First-principles data

With r²SCAN+U, we obtain for crednerite MnCuO2 a highest zone-centre vibrational wavenumber excluding the longitudinal-optical (LO) shift of 680 1/cm, a fraction of the total IR intensity in the strongest line of 57 %, a band strength A of the most intense infrared absorption of 1185 km/mol per formula unit, a total integrated infrared absorption intensity per unit volume of 45.21 km/mol per Å³ and a position of the strongest IR band of 510 1/cm. When MnCuO2 (C2/m) is measured, the highest zone-centre phonon is 688.7 cm⁻¹ (powder, Raman scattering).
With r2SCAN, we obtain for BaAs3 [C2/m] a highest zone-centre vibrational wavenumber excluding the longitudinal-optical (LO) shift of 251 1/cm, a frequency of the lowest-lying optical mode of 43 1/cm and an in-phase vibration frequency of Ba and its periodic replicas of 86.1 1/cm.